## MgAl2S4 (space group Pnma), Be substituting for Al (Be_Al), site 4c at 0.41 0.25 0.91, in the growth that favours it most
r2SCAN with HSE06 band edges results
ΔEf(q = +1) with the Fermi energy at the VBM: 0.70 eV
ΔEf(q = 0) with the Fermi energy at the VBM: 1.36 eV
ΔEf(q = -1) with the Fermi energy at the VBM: 2.27 eV

## Ge4Si5O18 (space group C2)
r2SCAN meta-GGA results
low-frequency dielectric constant: 5

## Ba2N (space group R-3m)
vdW-DF-cx results
mean atomic volume: 33 Å3/atom
expt.: volume = 35.03 Å³/atom (293 K, diffraction)

## Rb3Mn2Cl7 (space group I4/mmm)
r2SCAN+U+rVV10 results
ratio of bulk modulus to shear modulus: 2.27
longitudinal speed of sound: 3.86 km s⁻¹
transverse acoustic velocity: 2.03 km s⁻¹
average sound velocity: 2.27 km s⁻¹
Debye temp.: 224 K
lower limit of lattice thermal conductivity: 0.48 W m⁻¹ K⁻¹

## C2BrNO (space group P-1), at 4.5 GPa
HSE06+D3 results
theoretical Eg (direct): 3.679 eV

## KTlPdBr6 (space group C2)
r2SCAN+rVV10 results
convex hull distance ΔE_hull: 83 meV/atom
atomisation energy per atom: 2.65 eV/atom
mass per unit volume: 4.69 g cm⁻³
formation enthalpy with spin-orbit coupling: -0.790 eV/atom

## Nb2RhIrGe2 (space group Pm)
r2SCAN meta-GGA results
mean atomic volume: 18 Å3/atom

## LuAlCl6 (space group C2)
TASK results
theoretical E_gap: 6.6 eV

## CuGaI3Cl (space group P1)
r2SCAN + spin-orbit coupling results
spin-orbit splitting energy Δ0 of the valence band: 0.25 eV
valence-band spin splitting: 13 meV
linear spin-splitting coefficient for holes: 0.27 eV Å
spin-orbit-induced spin splitting in the conduction band: 23 meV
conduction-band spin-splitting coefficient α: 0.27 eV Å

## Li6CuB4O10 (space group P1), neutral Li vacancy (V_Li) (site 2 of 6), 42-atom cell, from the pure elements
HSE06 hybrid DFT results
formation energy: 3.5 eV

## Ba3PtO4 (space group R-3c)
DFT (PBEsol) results
ΔEf: -2.0 eV/atom

## SmRh3C (space group Pm-3m)
r2SCAN meta-GGA results
plasma energy: 2.47 eV
Fermi-surface rms average of vF: 5.35 ×10⁵ m/s
figure of merit ρ0λ: 50.4 ×10⁻¹⁶ Ω m²

## Ca4AsNTe (space group Cmcm)
r2SCAN+rVV10 results
remark: without LO-TO splitting
highest phonon wavenumber at q = 0 (without LO–TO splitting): 498 1/cm

## Y3ONS2 (space group C2/m), P substituting for S (P_S), site 4i at 0.36 0 0.53, in the growth that favours it most
r2SCAN with HSE06 band edges results
ΔEf(q = 0) with the Fermi energy at the VBM: 1.70 eV
ΔEf(q = -1) with the Fermi energy at the VBM: 2.88 eV

## CuGaS2(110) on top of Rb2CaH4(001)
r2SCAN+rVV10 with HSE06 band edges results
valence band offset of CuGaS2 with respect to Rb2CaH4: 0.198 eV
conduction band offset of CuGaS2 with respect to Rb2CaH4: -2.05 eV

## ZrTiAg (space group I4mm), +2% uniaxial strain along [100]
PET-OMat-S (machine-learned potential) results
frequency of the lowest Γ-point optical mode (negative values denote imaginary frequencies): 115.9 1/cm